DFT results

triiron silicide (Fe3Si) (Fm-3m, no. 225) / OFR2 / Fe spin moment: 2.53 Bohr magnetons [expt.: ordered moment 1.2 μB (for Fe)]
inverse spinel ferrous orthotitanate (Imma, no. 74) / HSEsol / Fe spin moment: 3.42 Bohr magnetons [expt.: Fe2TiO4 (phase not stated): ordered moment 4.2 μB (for Fe, 4.2 K)]
Fe2Ge3 (P-4c2, no. 116) / LDA / Fe spin moment: 0.00 Bohr magnetons
orthorhombic YFO / vdW-DF-cx / Fe spin moment: 3.49 Bohr magnetons
gillespite I (BaFeSi4O10) / HSE06+D3 (remark: D3 may have made this false) / Fe spin moment: 3.44 Bohr magnetons